TlMnF4·H2O in C2/c / harmonic phonons (r²SCAN+U, with PBEsol+U's Born charges) / vibrational entropy at 298 K by r2SCAN+U: 230.4 J/(mol K) / lowest phonon among the waves that double the cell (negative if imaginary) by r2SCAN+U: 20 cm⁻¹ / ratio of the lowest phonon gap's upper edge to its lower (1 if there is no gap) by r2SCAN+U: 1.05 / highest phonon at Γ without the LO shift by r2SCAN+U: 3578 cm⁻¹ / most imaginary phonon (negative, or 0 if there is none) by r2SCAN+U: 0 cm⁻¹ / lowest optical phonon at Γ (negative if imaginary) by r2SCAN+U: 30 cm⁻¹
cobalt carbonate (CoCO3) in R-3c / harmonic phonons (r²SCAN+U, with PBE+U's Born charges) / vibrational entropy at 298 K by r2SCAN+U: 74.0 J/(mol K) / lowest phonon among the waves that double the cell (negative if imaginary) by r2SCAN+U: 118 cm⁻¹ / ratio of the lowest phonon gap's upper edge to its lower (1 if there is no gap) by r2SCAN+U: 1.72 / highest phonon at Γ without the LO shift by r2SCAN+U: 1411 cm⁻¹ / most imaginary phonon (negative, or 0 if there is none) by r2SCAN+U: 0 cm⁻¹ / lowest optical phonon at Γ (negative if imaginary) by r2SCAN+U: 177 cm⁻¹ [lab value: standard entropy 89 J/(mol K) (298 K)]
Mn5(HPO4)2(PO4)2·4H2O in C2/c / harmonic phonons (r²SCAN+U, with PBEsol+U's Born charges) / vibrational entropy at 298 K by r2SCAN+U: 569 J/(mol K) / lowest phonon among the waves that double the cell (negative if imaginary) by r2SCAN+U: 53 cm⁻¹ / ratio of the lowest phonon gap's upper edge to its lower (1 if there is no gap) by r2SCAN+U: 1.03 / highest phonon at Γ without the LO shift by r2SCAN+U: 3589 cm⁻¹ / most imaginary phonon (negative, or 0 if there is none) by r2SCAN+U: 0 cm⁻¹ / lowest optical phonon at Γ (negative if imaginary) by r2SCAN+U: 89 cm⁻¹
o-lithium manganese(III) oxide (LiMnO2) / harmonic phonons (r²SCAN+U, with PBE+U's Born charges) / vibrational entropy at 298 K by r2SCAN+U: 68.8 J/(mol K) / lowest phonon among the waves that double the cell (negative if imaginary) by r2SCAN+U: 84 cm⁻¹ / ratio of the lowest phonon gap's upper edge to its lower (1 if there is no gap) by r2SCAN+U: 1 / highest phonon at Γ without the LO shift by r2SCAN+U: 658 cm⁻¹ / most imaginary phonon (negative, or 0 if there is none) by r2SCAN+U: 0 cm⁻¹ / lowest optical phonon at Γ (negative if imaginary) by r2SCAN+U: 94 cm⁻¹ [lab value: highest zone-centre phonon 657 cm⁻¹ (powder, Raman)]
Na5Cr(PO4)2F2 in P-3 / harmonic phonons (r²SCAN+U, with PBEsol+U's Born charges) / vibrational entropy at 298 K by r2SCAN+U: 358 J/(mol K) / lowest phonon among the waves that double the cell (negative if imaginary) by r2SCAN+U: 55 cm⁻¹ / ratio of the lowest phonon gap's upper edge to its lower (1 if there is no gap) by r2SCAN+U: 1.05 / highest phonon at Γ without the LO shift by r2SCAN+U: 1152 cm⁻¹ / most imaginary phonon (negative, or 0 if there is none) by r2SCAN+U: 0 cm⁻¹ / lowest optical phonon at Γ (negative if imaginary) by r2SCAN+U: 83 cm⁻¹
CaTi2O4-type magnesium chromite (MgCr2O4) / harmonic phonons (r²SCAN+U, with PBEsol+U's Born charges) / vibrational entropy at 298 K by r2SCAN+U: 104.3 J/(mol K) / lowest phonon among the waves that double the cell (negative if imaginary) by r2SCAN+U: 49 cm⁻¹ / ratio of the lowest phonon gap's upper edge to its lower (1 if there is no gap) by r2SCAN+U: 1 / highest phonon at Γ without the LO shift by r2SCAN+U: 702 cm⁻¹ / most imaginary phonon (negative, or 0 if there is none) by r2SCAN+U: 0 cm⁻¹ / lowest optical phonon at Γ (negative if imaginary) by r2SCAN+U: 70 cm⁻¹ [lab value: MgCr2O4 (Fd-3m): standard entropy 118 J/(mol K) (polycrystal, 298.15 K, low-temperature calorimetry), highest zone-centre phonon 684 cm⁻¹ (single crystal, Raman)]
double perovskite Ba2CoMoO6 / harmonic phonons (r²SCAN+U, with PBE+U's Born charges) / vibrational entropy at 298 K by r2SCAN+U: 231 J/(mol K) / lowest phonon among the waves that double the cell (negative if imaginary) by r2SCAN+U: 81 cm⁻¹ / ratio of the lowest phonon gap's upper edge to its lower (1 if there is no gap) by r2SCAN+U: 1.08 / highest phonon at Γ without the LO shift by r2SCAN+U: 773 cm⁻¹ / most imaginary phonon (negative, or 0 if there is none) by r2SCAN+U: 0 cm⁻¹ / lowest optical phonon at Γ (negative if imaginary) by r2SCAN+U: 120 cm⁻¹
gamma-lithium iron(III) oxide (LiFeO2) / harmonic phonons (r²SCAN+U, with PBE+U's Born charges) / vibrational entropy at 298 K by r2SCAN+U: 66.8 J/(mol K) / lowest phonon among the waves that double the cell (negative if imaginary) by r2SCAN+U: 116 cm⁻¹ / ratio of the lowest phonon gap's upper edge to its lower (1 if there is no gap) by r2SCAN+U: 1 / highest phonon at Γ without the LO shift by r2SCAN+U: 535 cm⁻¹ / most imaginary phonon (negative, or 0 if there is none) by r2SCAN+U: 0 cm⁻¹ / lowest optical phonon at Γ (negative if imaginary) by r2SCAN+U: 145 cm⁻¹ [lab value: LiFeO2 (phase not stated): standard entropy 75.3 J/(mol K) (298 K)]